Calculated properties

DFT (PBEsol) gives Ga₂In₂BN₅ in Imm2, No. 44 an average volume per atom of 12 Å3/atom.
r2SCAN+rVV10 with HSE06 band edges predicts that F on S's site in Sr2SnS4 in Ama2 (site 4b at 0.25 0.07 0.81, in the growth that favours it most) has a defect formation energy at the valence band maximum (q = +1) of -0.78 eV, a defect formation energy at the valence band maximum (q = 0) of 1.61 eV and a defect formation energy at the valence band maximum (q = -1) of 3.60 eV.
r2SCAN+rVV10 shifted to the HSE06 gap predicts that Cs₄Os₂OCl₁₀ in Pbca, No. 61 has a static refractive index n(0) of 2.16, an ε_∞ of 4.66, an index of refraction at 589 nm of 3.43, an optical birefringence (λ → ∞) of 0.296, a birefringence at 589 nm of 1.286 and a photon energy hν at the 1 per micron onset of direct absorption of 1.87 eV.
HSE06, on the structure from r2SCAN+U gives Na₄Cu₂TiGeO₈ in P-1, No. 2 an ε_∞ of 3.78.
r2SCAN meta-GGA gives manganese distannide in I4/mcm, No. 140 a dω_max/dP of 6.6 cm-1/GPa, a mode Grüneisen parameter γ of the highest optical phonon of 1.67, a lowest mode Grüneisen parameter γ_i, excluding modes below 50 cm-1 of 1.4 and a B of 56 GPa.
r2SCAN + SOC gives conduction electrons in ScAlWO₆ in P-31c, No. 163 a (S²σ/τ)_max at T = 300 K of 15 ×10¹⁰ W/(m K² s), a (S²σ/τ)_max at T = 600 K of 23 ×10¹⁰ W/(m K² s) and a (S²σ/τ)_max at T = 900 K of 24 ×10¹⁰ W/(m K² s).
r2SCAN meta-GGA predicts that MgScGaO4 in Imma has a hull distance of 36 meV per atom, a cohesive energy of the solid of 5.81 eV per atom and a calculated density of 4.42 g/cm³.
r2SCAN meta-GGA gives Mg₂W₃O₈ in P6₃mc, No. 186 (temperature: 300) a max. principal κ_L (300 K, BTE, r2SCAN) of 24.31 W m-1 K-1, an isotope-pure κ_ph at T = 300 K, averaged over directions (BTE, r2SCAN) of 20.23 W m-1 K-1, a four-phonon scattering fraction for heat-carrying modes at 300 K from the Boltzmann transport equation with r2SCAN of 1.7 %, a phonon MFP at 50% of cumulative κ_L at 300 K from the Boltzmann transport equation with r2SCAN of 106.4 nm, an a-axis lattice thermal conductivity at 300 K (r2SCAN, phonon BTE) of 24.31 W m-1 K-1 and a BTE-calculated b-direction phonon thermal conductivity κ_ph at 300 K in r2SCAN of 24.31 W m-1 K-1.
HSE06 hybrid DFT predicts that the complex formed by a S dopant on an O site and interstitial Cu in baddeleyite-type hafnium dioxide (remark: the host may rearrange around S_O–Cu_i(+8); S_O–Cu_i(+8) may not be converged; the host may rearrange around S_O(+6); S_O(+6) may not be converged; a level of S_O–Cu_i may be missing) has an E_b for S_O[+6] + Cuᵢ[+2] → (S_O–Cuᵢ)[+8] (positive = bound) of -2.25 eV.
r2SCAN shifted to the HSE06 gap gives 1:2 ordered perovskite barium magnesium tantalum oxide a static refractive index n(0) of 2.03, an ε_∞ of 4.14, an index of refraction at 589 nm of 2.07, an optical birefringence (λ → ∞) of 0.017, a birefringence at 589 nm of 0.019 and an Abbe coefficient of 37.
r2SCAN meta-GGA gives YSc₂Zn in Immm, No. 71 (remark: metallic, and in good metals electrons carry most of the heat) a K/μ of 1.46, a longitudinal speed of sound of 5.17 km/s, a speed of sound (transverse waves) of 3.09 km/s, a mean sound speed of 3.42 km/s, a Debye characteristic temperature of 354 K and a κ_min of 0.76 W m-1 K-1.
HSE06 + SOC gives SrAg2SnSe2S2 in C2 an intrinsic electrical conductivity in the most conductive direction divided by the relaxation time at 600 K of 0.0011 ×10¹⁸ per Ω m s, an intrinsic electrical conductivity in the most conductive direction divided by the relaxation time at 900 K of 0.029 ×10¹⁸ per Ω m s, a second-highest principal conductivity over scattering time at 600 K without doping of 0.00084 ×10¹⁸ per Ω m s, a second-highest principal conductivity over scattering time at 900 K without doping of 0.022 ×10¹⁸ per Ω m s, an undoped electrical conductivity over relaxation time along the third principal axis at 600 K of 0.00043 ×10¹⁸ per Ω m s and an undoped electrical conductivity over relaxation time along the third principal axis at 900 K of 0.011 ×10¹⁸ per Ω m s.
r2SCAN with HSE06 band edges gives a P monovacancy in Ca₂CuZn₂P₃ in P6₃/mmc, No. 194 (4f site at (1/3, 2/3, 0.07), at the chemical potential limit minimizing the defect formation energy) a defect formation energy at the valence band maximum (q = +1) of 1.65 eV and a defect formation energy at the valence band maximum (q = -1) of 2.93 eV.
HSE06 hybrid DFT gives Sr2InTaO6 in P21/c a calculated smallest direct gap of 6.01 eV. In the lab, it shows a band gap of 3.84 eV (powder, diffuse reflectance).
r2SCAN+rVV10 gives Cs₃CeCu₂Br₉ in P-3m1, No. 164 a centre of gravity of the occupied Cu 3d states with respect to the Fermi energy of -1.65 eV, a Br 4p orbital occupancy per atom of 5.5 and a centre of gravity of the occupied Br 4p states with respect to the Fermi energy of -2.84 eV.
r2SCAN meta-GGA predicts that La₂MnPt₃Sb₄ in P-4m2, No. 115 has a mean net atomic charge of La from Bader analysis of 1.62 e, a mean net atomic charge of Mn from Bader analysis of 0.57 e, a mean net atomic charge of Pt from Bader analysis of -1.22 e and a mean net atomic charge of Sb from Bader analysis of -0.04 e.
HSE06+D3, Reuss's bound, as under hydrostatic pressure predicts that Ca(OH)2 in P-3m1 has an incompressibility of 38 GPa. Experiment gives it a bulk modulus of 37.8 GPa (powder, static compression).
r2SCAN meta-GGA gives Ag2CdSiSe2S2 in C2 a C11 of 74.1 GPa, a C12 of 48.0 GPa, a C13 of 44.2 GPa, a C22 of 69.2 GPa, a C23 of 50.3 GPa and a C33 of 77.0 GPa.
DFT (PBEsol) predicts that Dy₂CuGa in P4/mmm, No. 123 (remark: not the ground state) has a magnetic moment per atom of 2.4 Bohr magnetons per atom.
r2SCAN+rVV10 predicts that BiPd₂F₈ in C2/m, No. 12 has a C46 of 3.5 GPa.
DSH gives a Se dopant on a Cl site in LiH₂OCl in Pmma, No. 51 (sublattice concentration 1/8) a calculated ε(lowest unoccupied) − ε(highest occupied) of 4.058 eV, a net spin magnetic moment per cell of 1 Bohr magnetons and a largest single-site spin moment (m_max) of 0.486 Bohr magnetons.
r2SCAN meta-GGA predicts that Ti5Ir4In in P4/mmm has a D(E_F) with spin-orbit interaction of 0.60 per eV per atom.
HISS predicts that Ti₃Pt₄ in I4/mmm, No. 139 has a calculated energy band gap of 0.0 eV.
r2SCAN meta-GGA gives Zn₂AuGaTe₄ in I-42m, No. 121 a powder d_eff of 121 pm/V, a largest second-harmonic generation d coefficient for all-parallel polarisations of 165 pm/V and a Miller coefficient of 0.147 pm/V.